First-principles data

- Pb3GeS4 (R3m): HSE calculated bandgap 0.69 eV
- PbMgSe2 (R-3m): GGA-PBE E_f -0.86 eV/atom
- Li3AlGe (R3m), wavelength: 200, thickness: 10: r²SCAN smallest eigenvalue of the plasma frequency tensor 2.90 eV, power reflection coefficient at 200 nm 67 %, plasmonic quality factor −ε1/ε2 at 200 nm 1.68, perceptual lightness L* 77, redness (a*) -2, CIELAB yellow-blue coordinate b* -2
- Pt3As (I4/mmm): vdW-DF-C09 density of states N(E) averaged over approximately EF ± 0.4 eV 0.560 states/eV per atom
- Ba2Hf2O5Cl2 (I4/mmm): optB86b-vdW D_calc 6.09 g cm⁻³, energy relative to competing phases 126 meV/atom
- CuSe (P4/nmm), free-standing 2D crystal, 3 layers: PBE+D3(BJ) cleavage energy Ecl 0.76 J m-2
- BaSrWO5 (P21/m): r²SCAN K0 47 GPa
- TiC on 1.8 nm HfO2 and 0.7 nm SiO2, oxygen plane with 1 C and 2 N, contact plane with 4 Hf, second plane with 2 N: r²SCAN Vth -0.0844 V, base-10 logarithm of the gate leakage current density -2.25 A/cm², channel sheet charge density 12.6 10¹²/cm², gate effective work function 4.12 eV
- B2 HfRu (Pm-3m): GGA-PBEsol D_calc 14.13 g cm⁻³, mean NN distance 2.774 Å, length of lattice vector a 3.203 Å, average nearest-neighbor distance at the 8-coordinate Hf site 2.774 Å [observed: a = 3.225 Å (diffraction)]
- NaV2O5 (Pmmn): r²SCAN E_f -2.57 eV/atom
- monoclinic LaTaO4 (P21/c), neutral Ta vacancy, 24-atom cell: WC calculated largest gap near EF 2.387 eV, calculated HOMO-LUMO gap 0.850 eV
- cubic NaTaO3 (Pm-3m), temperature: 300: PET-OMAD, anharmonic (SCPH), on a structure that the potential relaxed and DFT didn't static ω_min in the supercell (SCPH, ML potential, T = 300 K) -34 cm^-1, static ω of the softest cell-doubling phonon (T = 300 K, SCPH, ML potential) -34 cm^-1, static-limit frequency of the softest q = 0 optical phonon (if polar) at room temperature from SCPH with a machine-learned force field 116 cm^-1, degree of anharmonicity σ at room temperature from SCPH with a machine-learning potential 0.31, onset temperature of phonon stability (SCPH, ML potential) 720 K
- ReCu3Al2 (P4/nmm): r²SCAN+rVV10 volume per atom 12.6 Å^3/atom
- Ca2BeCrN4 (I-4): r²SCAN D_calc 3.43 g cm⁻³, energy relative to competing phases 164 meV/atom, energy of cohesion 4.78 eV/atom
- antifluorite Mg2Si, +1.5% uniaxial strain along [001]: r²SCAN+rVV10 calculated bandgap 0.36 eV [observed: unstrained Mg2Si (Fm-3m): band gap 0.77 eV (extrapolated to 0 K)]
- RhCuAl (F-43m): DFT-LDA lowest Γ-point phonon frequency excluding acoustic modes (imaginary reported as negative) 204.9 cm^-1
- Mn8Ni6Si3 (Pm-3m): r²SCAN D_calc 6.40 g cm⁻³, energy relative to competing phases 529 meV/atom, energy of cohesion 3.88 eV/atom, Fermi-level density of states 0.43 per eV per atom
- LiTlSe2 (I-42d): r²SCAN D_calc 5.61 g cm⁻³, energy relative to competing phases -17 meV/atom, energy of cohesion 2.92 eV/atom
- Ca3Au3PSb2 (P-6): r²SCAN volume per atom 22.7 Å^3/atom
- antifluorite K2Te: PW91 calculated bandgap 2.22 eV
- (0001)-oriented CdCl2 surface (R-3m): HSE06, with the vacuum from r²SCAN+rVV10 surface ionization energy (HSE06) 8.83 eV, depth of the HSE06 conduction band edge below the vacuum level at the most stable surface 3.91 eV
- Cs2AgAuF6 (P4/mmm): r²SCAN+rVV10 D_calc 6.46 g cm⁻³, energy of cohesion 3.40 eV/atom, Fermi-level density of states 0.183 per eV per atom
- LaAgAl2 (P4/nmm): GGA-PBEsol lowest Γ-point phonon frequency excluding acoustic modes (imaginary reported as negative) -47.43 cm^-1
- Rb2CrCl4 (P21/c): r²SCAN+U+rVV10 volume per atom 29.6 Å^3/atom [observed: Rb2CrCl4 (I4/mmm): volume 29.78 Å³/atom (diffraction)]